r2SCAN+rVV10 predicts that CsCo4Ge3(001) [No. 123] has a work function φ of 1.48 eV.
r²SCAN predicts that the (10-1) surface plane of YP5 (yttrium pentaphosphide) [No. 11] has an E_surf of 0.79 J/m².
r2SCAN+rVV10 with HSE06 band edges predicts that O_As in ZnInGeAs3 [No. 8] (2a site at (0.83, 0, 0.6)) has a (+1/0) thermodynamic transition level above the valence band edge of 0.30 eV and a (+1/0) thermodynamic transition level below the conduction band edge of 0.00 eV.
r²SCAN gives the (11-20) surface of CsIO3 [R3m] (ending in O over CsIO) a mean in-plane tensile surface stress of 0.0 N/m.
r2SCAN with HSE06 band edges gives K_i in KCaF3 (potassium calcium trifluoride) [No. 62] (defect formation energy minimized over growth conditions) (remark: further charges may be stable) a formation energy E_f of the defect with charge +1 for a Fermi level at the top of the valence band of -5.25 eV.
HSE gives the P_Si–Ga_Si pair in low quartz (silicon(IV) oxide) an association energy for (Ga_Si–P_Si)^+1 from Ga_Si^0 + P_Si^+1 (> 0 is attractive) of 0.52 eV and an association energy for (Ga_Si–P_Si)^0 from Ga_Si^-1 + P_Si^+1 (> 0 is attractive) of 1.43 eV.
HISS gives Y4ZnGa3(010) [No. 44] (slab thickness = 10.7 Å) a D(E) averaged from about 0.2 eV below to about 0.2 eV above EF of 0.717 states/eV per atom.
r2SCAN+rVV10 gives LaSbS [No. 129] a S 3p orbital occupancy per atom of 4.6 and an occupied S 3p band centre relative to EF of -3.15 eV.
r²SCAN gives Nb7V [No. 139] an average QTAIM charge of Nb of -0.03 e and an average QTAIM charge of V of 0.23 e.
r²SCAN predicts that CsErP4O12 [No. 14] has an electron effective mass of 0.52 m_e.
r2SCAN+rVV10 gives Pm-3m RuAl(100) on P63/mmc InSe(0001) (remark: this method failed a lab check: work of separation) a separation work of 1.85 J/m².
r²SCAN predicts that CaScGaS4 [No. 74] has a heat of formation of -1.70 eV per atom.
r2SCAN+rVV10 with HSE06 band edges predicts that rhombohedral MoS2(0001) on cubic CdSe(111)A has a valence-band offset (MoS2 minus CdSe) of -0.44 eV and a conduction-band offset (MoS2 minus CdSe) of -0.42 eV.
r²SCAN gives SiSn [Pmma] (+1.2% biaxial strain in the (001) plane) a mean atomic volume of 27.3 Å³/atom.
LDA predicts that FeCoPBr [No. 25] has a mean atomic volume of 15.9 Å³/atom.
M06-SX predicts that Rb2MnI4 [No. 139] ((001) biaxial strain, ε∥ = -2.25%, ε⊥ = 0) has a theoretical band gap Eg of 3.99 eV.
r2SCAN+rVV10 predicts that Cs2CdSnTe4 [No. 121] has a mn* parallel to the (001) plane of 0.40 m_e and an electron effective mass along [001] of 0.48 m_e.
r2SCAN+rVV10 gives alpha-tin(II) oxide a one-dimensional rms displacement of Sn atoms at 298 K of 0.102 angstrom and a one-dimensional rms displacement of O atoms at 298 K of 0.111 angstrom.
DD-r2SCANH predicts that ScAs3Se6 [No. 160] has a theoretical band gap Eg of 0.98 eV.
r²SCAN gives MgZnSeS [No. 156] a shear elastic modulus of 23.5 GPa, a Young modulus of 62.5 GPa, a Poisson coefficient of 0.33, a crystallographic density Dx of 3.66 g/cm3, a bulk modulus of 60.4 GPa and an elastic anisotropy index Aᵁ of 0.24.
r²SCAN gives BaTeO4 (barium tellurate) [No. 14] (non-spin-polarized) a mean atomic volume of 16.9 Å³/atom. Experiment gives BaTeO4 (P21/c) a volume of 16.71 Å³/atom (295 K, diffraction).
r2SCAN+rVV10 gives Ca3AlAs3 [No. 64] an energy above the hull (EAH) of 27 meV per atom, an E_coh of 4.04 eV per atom and a crystallographic density Dx of 3.53 g/cm3.
optB88-vdW predicts that YNbO4 (yttrium orthoniobate) [No. 13] (uniaxial strain ∥ [100]: -1.2%) has a theoretical band gap Eg of 3.48 eV. In experiments on unstrained YNbO4 (C2/c), the optical gap is 4.3 eV (luminescence excitation spectrum).
r2SCAN+U predicts that NaCoPO4 (sodium cobalt(II) phosphate) [No. 14] has a slope of Eg versus pressure of 45.1 meV/GPa, a theoretical band gap volume deformation potential of -2.18 eV, a theoretical volume deformation potential of the minimum direct band gap of -2.18 eV, a volume dependence of the magnetic moment, ∂ln m/∂ln V of 0.01 and a bulk modulus of 48.4 GPa.